Simulation summary

crystal & space group & theory & fractional change in magnetic moment per fractional change in volume & K [GPa] & experiment \\
\hline
Rh₃CoSc₄ & P4/mmm & r2SCAN & 2.77 & 134 & - \\
LiFeAs & P4/nmm & r2SCAN & 0.48 & 50.6 & bulk modulus 57.3 GPa (powder, X-ray diffraction in a helium-loaded diamond anvil cell) \\
AlPt₆Fe & P4/mmm & r2SCAN & 0.27 & 249 & - \\
PbHgEu & P6₃mc & r2SCAN & 0.00 & 40.9 & - \\
FePt9Zn2 & P4/mmm & r2SCAN & 0.65 & 240 & - \\